DFT results

At the SevenNet-0+D3(BJ) (machine-learned potential) level, Sr2CaGa3Ge3H3 [R3] shows a transverse sound velocity vt of the polycrystalline aggregate of 1.803 km/s and a Debye characteristic temperature from elastic data of 230.0 K.
At the hybrid DFT (HSE06) level, LiScO2 [#141] shows a calculated E_gap of 5.75 eV.
At the DFT (r2SCAN) level, Li2TaN2 [P-3m1] shows a magnetic moment of 0.00 μB per atom.
At the hybrid DFT (HSE06) level, CsAsO2 [#57] shows a calculated E_gap of 5.11 eV.
At the VASP (PBEsol with hybrid band edges) level, ZnSe:As (33% ZnTe, [As] = 10^17 cm⁻³, growth temperature 800 °C, anion share 0.5) (remark: in holes, at the solubility limit) shows a log10 of the doping limit per cubic centimeter of 15.05.
At the DFT (r2SCAN) level, δ-Tb2Si2O7 [#62] (remark: without LO-TO splitting) shows a highest phonon wavenumber at q = 0 (without LO–TO splitting) of 1049 1/cm.
According to r²SCAN+rVV10, CsFeF4 [#127] has a density ρ of 4.55 g/cm3, an E_compound − E_competing phases of -14 meV per atom and an atomization energy per atom of 4.41 eV atom⁻¹.
At the DFT (r2SCAN) level, LiY2CuGe2 [P-6m2] shows a shear modulus of 61.7 GPa and an E-modulus of 147 GPa.
According to r²SCAN+rVV10, AgSnCl3 [#161] has a magnetic moment of 0.00 μB per atom.
According to DFT (r2SCAN), ReSiB [#62] has a density ρ of 11.07 g/cm3, an E_compound − E_competing phases of 73 meV per atom, an atomization energy per atom of 6.48 eV atom⁻¹ and a density of states at the Fermi energy of 0.08 per eV per atom.
According to DFT (PBEsol), Na8SO3 [#221] has an average high-frequency dielectric constant of 3.454, a mean long-wavelength refractive index of 1.859 and a double refraction (ne − no) of 0.000.
According to DFT (r2SCAN), Rb3Mn4F12 [P4/mmm] (remark: the magnetic order is undecided) has a largest site-resolved magnetic moment of 4.14 μB, a volume magnetization μ0M of 0.00 T, a magnitude of the spin polarisation of the Fermi-level density of states of 0.0 % and an energy of the lowest non-ferromagnetic order relative to the ferromagnetic state of -3 meV per magnetic atom.
According to DFT (r2SCAN), AgF3 [#15] (spin polarization neglected) has a density ρ of 4.72 g/cm3 and an atomization energy per atom of 2.52 eV atom⁻¹.
In the lab, UV2O8 (Pnma) shows a volume of 15.90 Å³/atom (diffraction). According to r²SCAN+rVV10, UV2O8 [#12] (spin polarization neglected) has an atomic volume of 12.8 Å³/atom.
As measured, CoSbS (Pmn21) has a density of 6.89 g/cm³ (costibite, calculated from X-ray cell). At the DFT (r2SCAN) level, costibite CoSbS [Pmn21] shows a density ρ of 6.92 g/cm3, an E_compound − E_competing phases of 10 meV per atom, an atomization energy per atom of 3.77 eV atom⁻¹ and a density of states at the Fermi energy of 0.04 per eV per atom.
According to DFT (PBEsol), InAu2Sb [#187] has a resistivity ρ at 300 K of 14.2 μΩ-cm.
According to DFT (PBE), LiMn5Ge2 [#160] has a density ρ of 7.28 g/cm3, an E_compound − E_competing phases of 55 meV per atom, an atomization energy per atom of 3.65 eV atom⁻¹ and a density of states at the Fermi energy of 0.71 per eV per atom.
At the DFT (PBE) level, EuIr2As2 [I4/mmm] shows a magnetic moment of 0.00 μB per atom.
According to DFT (r2SCAN), YSc2Te3 [P63/mmc] has a flat-surface solar absorptance of 48 %, a −Re(ε)/Im(ε) at a wavelength of 633 nm of 0.60, a reflectance at 633 nm of 42 % and a daylight transmission through a film of thickness 10 nm of 77 %.
At the DFT (PBEsol) level, B2 PdCu [Pm-3m] (-1.2% biaxial strain in the (001) plane) (remark: without LO-TO splitting) shows a highest phonon wavenumber at q = 0 (without LO–TO splitting) of 230 1/cm.
According to DFT (r2SCAN), CaZn2P2 [#164] (uniaxial [0001] strain of -3%, laterally clamped) has an electron effective mass of 0.33 m_e.
According to PET-OMAD-S (machine-learned potential), LiRhAl2 [#225] has a VRH shear modulus G of 55.69 GPa, a Young's modulus (Voigt–Reuss–Hill average) of 144.1 GPa, an elastic constant C11 of 147.9 GPa, an elastic constant C12 of 100.3 GPa, an elastic constant C44 of 97.16 GPa and a Hill-averaged Poisson ratio of 0.293.
At the DFT (PBEsol) level, Zn4GeSiO8 [#82] (uniaxial [001] strain of +1.5%, laterally clamped) shows an elastic strain energy of 0.845 meV per atom and an applied uniaxial stress (σ > 0 for tension) of 2.456 GPa.
At the DFT (PBEsol) level, Al5P4As [#160] shows an electron effective mass of 0.32 m_e.